{"compound": "YAu7Ga5", "space_group": "Imm2", "method": "r²SCAN", "colour CIELAB (L*)": 88, "colour CIELAB (a*)": 0.00, "colour CIELAB (b*)": 4, "colour CIELAB (C*)": 4}
{"compound": "NiTi2O5", "space_group": "Cmcm", "system": "temp. 600 K", "method": "r2SCAN+U", "lattice thermal conductivity within one 100 nm grain (a) [W/(m K)]": 3.9, "lattice thermal conductivity within one 100 nm grain (b) [W/(m K)]": 3.2, "lattice thermal conductivity within one 100 nm grain (c) [W/(m K)]": 3.1}
{"compound": "Bi4Te3Se3", "space_group": "Cm", "method": "r2SCAN+rVV10 and r2SCAN", "remark": "signs depend on the cell's orientation", "piezoelectric stress coefficient (e11) [C/m²]": 0.20, "piezoelectric stress coefficient (e12) [C/m²]": 0.08, "piezoelectric stress coefficient (e13) [C/m²]": 0.05, "piezoelectric stress coefficient (e15) [C/m²]": 0.01, "piezoelectric stress coefficient (e24) [C/m²]": -0.10, "piezoelectric stress coefficient (e26) [C/m²]": 0.12}
{"compound": "SrIrAgGe", "space_group": "P4/nmm", "method": "r²SCAN", "volume [Å³ per atom]": 22.9}
{"compound": "Sc6GaP2S3", "space_group": "C2/m", "method": "r²SCAN", "mean Bader charge (Sc) [e]": 1.65, "mean Bader charge (Ga) [e]": -1.67, "mean Bader charge (P) [e]": -1.85, "mean Bader charge (S) [e]": -1.51}
{"compound": "NH4La(SO4)2", "space_group": "P2_1/m", "method": "r²SCAN", "volume [Å³ per atom]": 11.1}
{"compound": "scheelite ScVO4", "system": "-0.5% isotropic strain within the (001) plane", "method": "HSE", "calculated smallest direct gap [eV]": 4.097, "energy relative to the unstrained cell [meV/atom]": 0.654, "mean in-plane stress, positive in tension [GPa]": -1.782, "measured": "unstrained ScVO4 (I41/amd): optical gap = 3.49 eV (77 K, lowest band of the luminescence excitation spectrum)"}
{"compound": "YMnGaO5", "space_group": "Pbam", "system": "temp. 300 K", "method": "r2SCAN+U", "lattice thermal conductivity (a) [W/(m K)]": 8.6, "lattice thermal conductivity (b) [W/(m K)]": 11, "lattice thermal conductivity (c) [W/(m K)]": 14}
{"compound": "CdPb3SSeTe2", "space_group": "Cm", "method": "r²SCAN", "lowest optical phonon at the zone centre (negative if imaginary) [cm⁻¹]": 32.50}
{"compound": "Mg3MnCo8", "space_group": "R3m", "method": "r²SCAN", "log moment slope with log volume": 0.48, "hydrostatic bulk modulus [GPa]": 137}
{"compound": "VMo2TaSe8", "space_group": "P3m1", "system": "uniaxial strain ∥ [11-20]: -1.5%", "method": "r2SCAN+rVV10", "lattice constant a [Å]": 3.354, "lattice constant c [Å]": 26.07, "density [g/cm³]": 6.968, "mean distance to the nearest neighbour [Å]": 2.532, "shortest distance from Mo to its first shell of neighbours [Å]": 2.532, "longest distance from Mo to its first shell of neighbours [Å]": 2.546}
{"compound": "CaGaB2O5(OH)", "space_group": "Pna2_1", "method": "G0W0 with spin-orbit coupling", "calculated band gap [eV]": 7.47}
{"compound": "Ru2O5", "space_group": "C2/m", "method": "r²SCAN", "electrons per atom (filled shells, Ru 4d)": 5.6, "band centre from the valence band top (filled shells, Ru 4d) [eV]": -4.45, "electrons per atom (filled shells, O 2p)": 4.7, "band centre from the valence band top (filled shells, O 2p) [eV]": -4.16}
{"compound": "V6Cr5Fe", "space_group": "Immm", "method": "r²SCAN", "volume [Å³ per atom]": 12.6}
{"compound": "KBaSb", "space_group": "P6_3/mmc", "method": "HSEsol", "volume [Å³ per atom]": 37.6}
{"compound": "C12H16CaK2N12O16", "space_group": "C2/m", "system": "Li_Ca", "method": "r2SCAN+rVV10 with HSE06 band edges", "remark": "further charges may be stable", "zero phonon line (electron capture at charge 0) [eV]": 3.95, "relaxation energy (electron capture at charge 0) [eV]": 2.09, "mean phonon energy (electron capture at charge 0) [meV]": 128, "classical barrier to nonradiative capture (electron capture at charge 0) [eV]": 0.41, "emission peak if radiative (electron capture at charge 0) [eV]": 1.86, "emission width at 300 K (electron capture at charge 0) [eV]": 1.23}